Reported measurements

MgTa2O6 (P42/mnm, 18 atoms per cell, diffraction) | measured | cell volume 204.9 Å³
Ca2SiO4 (Pnma, Z = 4, diffraction) | measured | cell volume 384.2 Å³
CaCO3 (hexagonal axes, R-3c, hexagonal axes, 30 atoms per cell, powder, phase in biochar gasified at 600 C, XRD Rietveld refinement) | measured | cell volume 368.7 Å³
Sc2O3 (I213, 80 atoms per cell, diffraction) | measured | cell volume 938.3 Å³
La3Rh4Ge4 (Immm, 22 atoms per cell, X-ray diffraction) | measured | cell volume 446.8 Å³
ZrTe3O8 (Ia-3, 96 atoms per cell, 293 K, diffraction) | measured | cell volume 1446 Å³
CdH4C4O6 (P21/c, 60 atoms per cell, 291 K, diffraction) | measured | cell volume 604.1 Å³
CaS (Fm-3m, Z = 4, powder, X-ray diffraction) | measured | cell volume 184.1 Å³
LiBC4O8 (Pnma, Z = 4, 295 K, diffraction) | measured | cell volume 637 Å³
GdPd3 (Pm-3m, 4 atoms per cell, 304 K, X-ray diffraction) | measured | cell volume 68.17 Å³
ScN (rock-salt, Fm-3m, 8 atoms per cell) | measured | cell volume 91.73 Å³
CdIn2S4 (Fd-3m, Z = 8) | measured | cell volume 1259 Å³
NaMn6P7O24 (P21/m, Z = 2, 293 K, diffraction) | measured | cell volume 891.1 Å³
NaPrSe2 (NaFeO2 type, R-3m, hexagonal axes, 12 atoms per cell) | measured | cell volume 327.8 Å³
CaAgP (P-62m, Z = 3, powder, Guinier X-ray diffraction) | measured | cell volume 179.4 Å³
OsO2 (P42/mnm, 6 atoms per cell, powder XRD) | measured | cell volume 64.48 Å³
Li6CoCl8 (Fm-3m, 60 atoms per cell, diffraction) | measured | cell volume 1080 Å³
YPb3 (Pm-3m, 4 atoms per cell, diffraction) | measured | cell volume 112.2 Å³
C9H9NO2S (P-1, 44 atoms per cell, 296 K, diffraction) | measured | cell volume 466.6 Å³
YFe2 (C15 cubic Laves phase, Fd-3m, Z = 8, 300 K, powder XRD) | measured | cell volume 398.2 Å³
Mg3V2O8 (orthorhombic, Cmce, Z = 4, powder XRD) | measured | cell volume 577 Å³
La8Nb7S22 (Ccc2, 148 atoms per cell, diffraction) | measured | cell volume 3104 Å³
NiSb2O4 (schafarzikite type, P42/mbc, 28 atoms per cell) | measured | cell volume 414.1 Å³
Cu2BiPO6 (Pnma, Z = 4, diffraction) | measured | cell volume 474.6 Å³
Cu2MnGeS4 (Pmn21, 16 atoms per cell, 295 K, powder XRD) | measured | cell volume 309.6 Å³
Ba3GaAs3 (Pnma, 56 atoms per cell, 200 K, diffraction) | measured | cell volume 1815 Å³
Ho3Fe5O12 (garnet, Ia-3d, 160 atoms per cell, X-ray diffraction) | measured | cell volume 1886 Å³
MnAsRu (P-62m, 9 atoms per cell, diffraction) | measured | cell volume 132.9 Å³
IrW (Pmma, 4 atoms per cell) | measured | cell volume 59.12 Å³
Fe2O3 (Pna21, Z = 8, diffraction) | measured | cell volume 422.4 Å³
BaYMn2O5 (P4/nmm, 18 atoms per cell, diffraction) | measured | cell volume 235.4 Å³
Yb5Si4 (Pnma, 36 atoms per cell, 293 K, diffraction) | measured | cell volume 827 Å³